Formula & Symmetry & Case & experiment & Theory & Result \\
\hline
orthorhombic Y$_2$Ru$_2$Zn intermetallic & Immm, no. 71 & sheared by +3.6% between the [010] and [100] axes & - & DFT-r2SCAN & lowest zone-centre optic mode frequency (negative when imaginary) 103.9 cm^-1 \\
cubic scandium gallium oxide (Sc$_3$GaO) & Pm$\bar{3}$m, no. 221 & - & - & DFT-PBEsol & lowest zone-centre optic mode frequency (negative when imaginary) 148.4 cm^-1 \\
monoclinic Mo$_3$S$_3$Se$_2$Te & Cm, no. 8 & +0.75% biaxial strain parallel to (001) & - & rVV10 & lowest zone-centre optic mode frequency (negative when imaginary) 88.73 cm^-1 \\
TiSi4C5 & I-4 & - & - & GFN1-xTB (tight binding) & lowest zone-centre optic mode frequency (negative when imaginary) 216.9 cm^-1 \\
AuGaSTe & Cc & - & - & DFT-r2SCAN & lowest zone-centre optic mode frequency (negative when imaginary) 19.91 cm^-1; ε$_∞$ (isotropic average) 7.977; directionally averaged long-wavelength refractive index 2.824 \\
orthorhombic BaSrPdAg intermetallic & Amm2, no. 38 & +2% biaxial strain parallel to (001) & - & PET-OMat-S (machine-learned potential) & lowest zone-centre optic mode frequency (negative when imaginary) 57.95 cm^-1 \\
trigonal Sc$_2$LaNC$_2$ & P$\bar{3}$m1, no. 164 & - & - & DFT-PBEsol & lowest zone-centre optic mode frequency (negative when imaginary) 114.2 cm^-1 \\
Na3Ag2AuF6 & C2/m & -0.8% biaxial strain in the (001) plane & - & DFT-PBEsol & lowest zone-centre optic mode frequency (negative when imaginary) 35.48 cm^-1; ε$_∞$ (isotropic average) 3.555; directionally averaged long-wavelength refractive index 1.885 \\
NiSi2 & Fm-3m & +1.2% biaxial strain in the (111) plane & unstrained NiSi2 (Fm-3m): resistivity 50 μΩ cm (295 K), resistivity 50 μΩ cm (approximate) & DFT-PBEsol & lowest zone-centre optic mode frequency (negative when imaginary) 294.7 cm^-1; phonon-limited in-plane resistivity ρ$_{ab}$ at room temperature 10.93 uOhm cm; phonon contribution to the c-axis resistivity at room temperature 11.58 uOhm cm; electron-phonon coupling strength λ 0.280; electron mean free path at room temperature 12.93 nm \\
L12 Ru$_3$Nb & - & under uniaxial strain of +2% in the [001] direction & - & DFT-r2SCAN & lowest zone-centre optic mode frequency (negative when imaginary) 129.9 cm^-1 \\
GaAl2NP2 & Imm2 & at 6 GPa & - & DFT-r2SCAN & lowest zone-centre optic mode frequency (negative when imaginary) 144.4 cm^-1; lattice thermal conductivity (κ$_{xx}$ + κ$_{yy}$ + κ$_{zz}$)/3 at room temperature 37.63 W m-1 K-1; Tr(κ$_L$)/3 at room temperature with zero isotopic mass variance 38.56 W m-1 K-1 \\
orthorhombic beryllium zinc sulfide (BeZn$_2$S$_3$) & Imm2, no. 44 & - & - & DFT-r2SCAN & lowest zone-centre optic mode frequency (negative when imaginary) 94.49 cm^-1; ε$_∞$ (isotropic average) 5.291; directionally averaged long-wavelength refractive index 2.300 \\
triclinic AgCuS$_4$O$_{10}$ & P$\bar{1}$, no. 2 & - & - & MACE-MPA-0+D3(BJ) (machine-learned potential) & lowest zone-centre optic mode frequency (negative when imaginary) 34.83 cm^-1 \\
monoclinic yttrium lutetium boride (Y$_3$LuB$_4$) & Cm, no. 8 & +1.6% biaxial strain parallel to (001) & - & DFT-r2SCAN & lowest zone-centre optic mode frequency (negative when imaginary) 111.0 cm^-1 \\
orthorhombic Tl$_2$H$_2$I$_3$Br & Fmm2, no. 42 & - & - & DFT-PBEsol & lowest zone-centre optic mode frequency (negative when imaginary) 19.68 cm^-1 \\
monoclinic BiHgOS & C2, no. 5 & - & - & DFT-PBEsol & lowest zone-centre optic mode frequency (negative when imaginary) 18.07 cm^-1; ε$_∞$ (isotropic average) 10.29; directionally averaged long-wavelength refractive index 3.208 \\
BaAgBiS3 & P2_1/m & - & - & DFT-PBEsol & lowest zone-centre optic mode frequency (negative when imaginary) 37.47 cm^-1 \\
rhombohedral magnesium cadmium mercury sulfide (MgCdHg$_3$S$_5$) & R3m, no. 160 & -1.5% biaxial strain parallel to (10$\bar{1}$0) & - & PET-MAD-S 1.6 (machine-learned potential) & lowest zone-centre optic mode frequency (negative when imaginary) 16.83 cm^-1 \\
TaO & R-3m & on the lattice of VO & - & DFT-PBEsol & lowest zone-centre optic mode frequency (negative when imaginary) 449.5 cm^-1 \\
hexagonal CaZnGa intermetallic & P6$_3$/mmc, no. 194 & - & - & DFT-HSE06 & lowest zone-centre optic mode frequency (negative when imaginary) 33.07 cm^-1 \\
monoclinic In$_3$Tl$_2$P$_3$S$_3$ & Pm, no. 6 & - & - & DFT-PBEsol & lowest zone-centre optic mode frequency (negative when imaginary) 23.63 cm^-1 \\
orthorhombic cesium zinc iodide (CsZnI$_3$) & Cmc2$_1$, no. 36 & under 1.5 GPa & - & DFT-PBEsol & lowest zone-centre optic mode frequency (negative when imaginary) 20.24 cm^-1; ε$_∞$ (isotropic average) 4.410; directionally averaged long-wavelength refractive index 2.100 \\
monoclinic gadolinium tantalate & P2/c, no. 13 & sheared by +3% between the [010] and [100] axes & - & DFT-PBEsol & lowest zone-centre optic mode frequency (negative when imaginary) 105.2 cm^-1 \\
Cd2Sn2S3Se & R3m & on the lattice of Pb2Sn2S3Se & - & DFT-r2SCAN & lowest zone-centre optic mode frequency (negative when imaginary) -30.35 cm^-1 \\
tetragonal Nb$_2$Co intermetallic & I4/mcm, no. 140 & -3% biaxial strain parallel to (110) & - & DFT-PBEsol & lowest zone-centre optic mode frequency (negative when imaginary) 131.6 cm^-1 \\
tetragonal cesium rubidium calcium phosphide (CsRbCa$_2$P$_2$) & P4mm, no. 99 & - & - & PET-OMat-S (machine-learned potential) & lowest zone-centre optic mode frequency (negative when imaginary) 48.11 cm^-1 \\
trigonal Mo$_3$TiSi$_2$C$_6$ & P3m1, no. 156 & under uniaxial strain of +0.75% in the [0001] direction & - & MACE-MPA-0 (machine-learned potential) & lowest zone-centre optic mode frequency (negative when imaginary) -122.2 cm^-1 \\
Ca2MgRh3 & P63/mmc & - & - & DFT-PBEsol & lowest zone-centre optic mode frequency (negative when imaginary) 69.39 cm^-1 \\
monoclinic GeSiO$_4$ & Cc, no. 9 & - & - & r²SCAN+D3(BJ) & lowest zone-centre optic mode frequency (negative when imaginary) 40.62 cm^-1; ε$_∞$ (isotropic average) 2.389; directionally averaged long-wavelength refractive index 1.546 \\
tetragonal zirconium platinum gallium antimonide (Zr$_2$Pt$_2$GaSb) & I$\bar{4}$2d, no. 122 & under 2 GPa & - & DFT-HSE06 & lowest zone-centre optic mode frequency (negative when imaginary) 104.5 cm^-1 \\
orthorhombic tantalum niobium nitride (Ta$_2$NbN$_3$) & Amm2, no. 38 & - & - & DFT-PBEsol & lowest zone-centre optic mode frequency (negative when imaginary) 149.8 cm^-1 \\
monoclinic magnesium silver gallium selenide (MgAgGaSe$_3$) & Cm, no. 8 & - & - & PET-MAD-S 1.6 (machine-learned potential) & lowest zone-centre optic mode frequency (negative when imaginary) 39.60 cm^-1 \\